We ran r2SCAN+rVV10 on monoclinic ReO2F3 in P21/c and found that its slope of E_g versus pressure is -34.6 meV/GPa, its calculated change in band gap per unit volumetric strain is 0.69 eV, its calculated direct-gap volume deformation potential a_V is 0.68 eV and its bulk modulus under hydrostatic loading is 19.9 GPa. We ran r2SCAN+U on orthorhombic CuCoF7 in Imma and found that its slope of E_g versus pressure is -27.0 meV/GPa, its calculated change in band gap per unit volumetric strain is 0.40 eV, its calculated direct-gap volume deformation potential a_V is 0.59 eV, its fractional change in magnetic moment per fractional change in volume is -0.02 and its bulk modulus under hydrostatic loading is 14.8 GPa. When monoclinic LiLaO2 in P21/c is calculated with r2SCAN, the slope of E_g versus pressure is -7.6 meV/GPa, the calculated change in band gap per unit volumetric strain is 0.78 eV, the calculated direct-gap volume deformation potential a_V is 0.44 eV and the bulk modulus under hydrostatic loading is 103 GPa. We ran r2SCAN+rVV10 on orthorhombic C2H3ClCuN in Pnma and found that its slope of E_g versus pressure is -75.9 meV/GPa, its calculated change in band gap per unit volumetric strain is 1.26 eV, its calculated direct-gap volume deformation potential a_V is 0.31 eV and its bulk modulus under hydrostatic loading is 16.5 GPa. We ran r2SCAN on Sr4Ru2O9 in P321 and found that its slope of E_g versus pressure is -16.6 meV/GPa, its calculated change in band gap per unit volumetric strain is 1.56 eV, its calculated direct-gap volume deformation potential a_V is 1.48 eV, its fractional change in magnetic moment per fractional change in volume is 0.18 and its bulk modulus under hydrostatic loading is 94.1 GPa. When rhombohedral Zn2TiWO6 in R3 is calculated with r2SCAN+U, the slope of E_g versus pressure is -3.0 meV/GPa, the calculated change in band gap per unit volumetric strain is 0.63 eV, the calculated direct-gap volume deformation potential a_V is 0.57 eV, the fractional change in magnetic moment per fractional change in volume is 0.22 and the bulk modulus under hydrostatic loading is 214 GPa. We ran r2SCAN+U+rVV10 on Ni2Ge(BO3)2 in R-3 and found that its slope of E_g versus pressure is -37.4 meV/GPa, its calculated change in band gap per unit volumetric strain is 5.01 eV, its calculated direct-gap volume deformation potential a_V is 5.19 eV, its fractional change in magnetic moment per fractional change in volume is 0.06 and its bulk modulus under hydrostatic loading is 134 GPa. When BaHfN2 in P4/nmm is calculated with r2SCAN, the slope of E_g versus pressure is -20.8 meV/GPa, the calculated change in band gap per unit volumetric strain is 2.27 eV, the calculated direct-gap volume deformation potential a_V is 1.92 eV and the bulk modulus under hydrostatic loading is 109 GPa. We ran r2SCAN+U on monoclinic MnV2O6 in C2/c and found that its slope of E_g versus pressure is -68.2 meV/GPa, its calculated change in band gap per unit volumetric strain is 3.64 eV, its calculated direct-gap volume deformation potential a_V is 4.01 eV, its fractional change in magnetic moment per fractional change in volume is -0.11 and its bulk modulus under hydrostatic loading is 53.3 GPa. We ran r2SCAN on beta-MgMoO4 and found that its slope of E_g versus pressure is -10.2 meV/GPa, its calculated change in band gap per unit volumetric strain is 0.94 eV, its calculated direct-gap volume deformation potential a_V is 0.62 eV and its bulk modulus under hydrostatic loading is 91.7 GPa. When BaAlF5 in P212121 is calculated with r2SCAN, the slope of E_g versus pressure is 156 meV/GPa, the calculated change in band gap per unit volumetric strain is -6.65 eV, the calculated direct-gap volume deformation potential a_V is -6.65 eV and the bulk modulus under hydrostatic loading is 42.6 GPa. When Rb2Na4Co2O5 in P42/mnm is calculated with r2SCAN+U, the slope of E_g versus pressure is 84.4 meV/GPa, the calculated change in band gap per unit volumetric strain is -3.95 eV, the calculated direct-gap volume deformation potential a_V is -3.93 eV, the fractional change in magnetic moment per fractional change in volume is 0.08 and the bulk modulus under hydrostatic loading is 46.9 GPa. When hexagonal Y(CO3)F in P-62m is calculated with r2SCAN, the slope of E_g versus pressure is 20.7 meV/GPa, the calculated change in band gap per unit volumetric strain is -2.71 eV, the calculated direct-gap volume deformation potential a_V is -2.07 eV and the bulk modulus under hydrostatic loading is 131 GPa. We ran r2SCAN+rVV10 on orthorhombic BiAlS3 in Ama2 and found that its slope of E_g versus pressure is -72.2 meV/GPa, its calculated change in band gap per unit volumetric strain is 1.66 eV, its calculated direct-gap volume deformation potential a_V is 4.58 eV and its bulk modulus under hydrostatic loading is 22.9 GPa. In the lab, Sb2S3 (Pnma) shows a pressure slope of the gap of -70 meV/GPa and a bulk modulus of 27.2 GPa (300 K, synchrotron powder XRD). When triclinic Sb2S3 in P-1 is calculated with r2SCAN+rVV10, the slope of E_g versus pressure is -164 meV/GPa, the calculated change in band gap per unit volumetric strain is 2.38 eV, the calculated direct-gap volume deformation potential a_V is 2.16 eV and the bulk modulus under hydrostatic loading is 14.5 GPa. We ran r2SCAN+rVV10 on monoclinic (ClO2)RuF6 in P2/c and found that its slope of E_g versus pressure is 39.3 meV/GPa, its calculated change in band gap per unit volumetric strain is -0.72 eV, its calculated direct-gap volume deformation potential a_V is -0.73 eV, its fractional change in magnetic moment per fractional change in volume is 0.01 and its bulk modulus under hydrostatic loading is 18.4 GPa. When CdC2O4·3H2O in P-1 is calculated with r2SCAN+rVV10, the slope of E_g versus pressure is -36.4 meV/GPa, the calculated change in band gap per unit volumetric strain is 1.05 eV and the bulk modulus under hydrostatic loading is 28.9 GPa. When triclinic RhTiF6 in P-1 is calculated with r2SCAN+U, the slope of E_g versus pressure is -35.1 meV/GPa, the calculated change in band gap per unit volumetric strain is 0.77 eV, the calculated direct-gap volume deformation potential a_V is 0.80 eV, the fractional change in magnetic moment per fractional change in volume is 0.12 and the bulk modulus under hydrostatic loading is 22.0 GPa. When monoclinic Pb2TiO(SeO3)2ClF in P21 is calculated with r2SCAN, the slope of E_g versus pressure is -32.7 meV/GPa, the calculated change in band gap per unit volumetric strain is 1.32 eV, the calculated direct-gap volume deformation potential a_V is 1.02 eV and the bulk modulus under hydrostatic loading is 40.3 GPa. In the lab, CaGeO3 (GdFeO3-type perovskite, Pnma) shows a bulk modulus of 194 GPa (isothermal, from high-pressure compression). We ran r2SCAN on rhombohedral CaGeO3 in R-3 and found that its slope of E_g versus pressure is 56.8 meV/GPa, its calculated change in band gap per unit volumetric strain is -8.85 eV, its calculated direct-gap volume deformation potential a_V is -9.70 eV and its bulk modulus under hydrostatic loading is 156 GPa. We ran r2SCAN on tetragonal BaSrTiO4 in I4mm and found that its slope of E_g versus pressure is 6.4 meV/GPa, its calculated change in band gap per unit volumetric strain is -0.78 eV, its calculated direct-gap volume deformation potential a_V is -0.83 eV and its bulk modulus under hydrostatic loading is 122 GPa. We ran r2SCAN on monoclinic Ag2ZnF8 in P21/c and found that its slope of E_g versus pressure is -49.1 meV/GPa, its calculated change in band gap per unit volumetric strain is 1.59 eV, its calculated direct-gap volume deformation potential a_V is 1.23 eV and its bulk modulus under hydrostatic loading is 32.3 GPa. We ran r2SCAN on CuGaCl4 in P-42c and found that its slope of E_g versus pressure is 66.8 meV/GPa, its calculated change in band gap per unit volumetric strain is -0.86 eV, its calculated direct-gap volume deformation potential a_V is -1.01 eV and its bulk modulus under hydrostatic loading is 12.9 GPa. When AgPdF4 in C2/m is calculated with r2SCAN, the slope of E_g versus pressure is -39.5 meV/GPa, the calculated change in band gap per unit volumetric strain is 2.53 eV, the calculated direct-gap volume deformation potential a_V is 1.07 eV, the fractional change in magnetic moment per fractional change in volume is -0.17 and the bulk modulus under hydrostatic loading is 64.0 GPa. We ran r2SCAN+rVV10 on orthorhombic ordered GeTe0.8S0.2 in Imm2 and found that its slope of E_g versus pressure is -78.4 meV/GPa, its calculated change in band gap per unit volumetric strain is 2.93 eV, its calculated direct-gap volume deformation potential a_V is 1.51 eV and its bulk modulus under hydrostatic loading is 37.4 GPa. We ran r2SCAN on La6CoGe2S14 in P3 and found that its slope of E_g versus pressure is -28.4 meV/GPa, its calculated change in band gap per unit volumetric strain is 1.80 eV, its calculated direct-gap volume deformation potential a_V is 1.46 eV, its fractional change in magnetic moment per fractional change in volume is -0.02 and its bulk modulus under hydrostatic loading is 63.4 GPa. We ran r2SCAN on La3Al5O12 garnet and found that its slope of E_g versus pressure is -1.2 meV/GPa, its calculated change in band gap per unit volumetric strain is 0.21 eV, its calculated direct-gap volume deformation potential a_V is 0.21 eV and its bulk modulus under hydrostatic loading is 172 GPa. We ran r2SCAN+rVV10 on hexagonal CsDyS2 in P63/mmc (remark: 4f levels left out) and found that its slope of E_g versus pressure is -38.4 meV/GPa, its calculated change in band gap per unit volumetric strain is 1.85 eV and its bulk modulus under hydrostatic loading is 48.1 GPa. Experiment gives NaF (Fm-3m) a bulk modulus of 46.5 GPa (rocksalt, 293 K). When villiaumite (NaF) is calculated with r2SCAN, the slope of E_g versus pressure is 106 meV/GPa, the calculated change in band gap per unit volumetric strain is -5.80 eV, the calculated direct-gap volume deformation potential a_V is -5.80 eV and the bulk modulus under hydrostatic loading is 54.5 GPa. When orthorhombic Ba4Sb2SiSe11 in Cmc21 is calculated with r2SCAN+rVV10, the slope of E_g versus pressure is -47.0 meV/GPa, the calculated change in band gap per unit volumetric strain is 1.59 eV, the calculated direct-gap volume deformation potential a_V is 0.98 eV and the bulk modulus under hydrostatic loading is 33.9 GPa. We ran r2SCAN on triclinic Na2HPO4·H2O in P-1 and found that its slope of E_g versus pressure is 128 meV/GPa, its calculated change in band gap per unit volumetric strain is -5.54 eV, its calculated direct-gap volume deformation potential a_V is -5.52 eV and its bulk modulus under hydrostatic loading is 43.3 GPa. We ran r2SCAN on triclinic Sr2RhIrO8 in P-1 and found that its slope of E_g versus pressure is -11.9 meV/GPa, its calculated change in band gap per unit volumetric strain is 0.71 eV, its calculated direct-gap volume deformation potential a_V is 0.61 eV and its bulk modulus under hydrostatic loading is 59.7 GPa.